The first ionization potential of vanadium is 651 kJ/mol. What is the first ionization potential of carbon? It is 1086 kJ/mol. The measured first ionization potential of sulfur is 1000 kJ/mol. The first ionization potential of the tungsten atom is 759 kJ/mol. The measured first ionization potential of bromine is 1140 kJ/mol. The element chromium has a first ionization potential of 653 kJ/mol.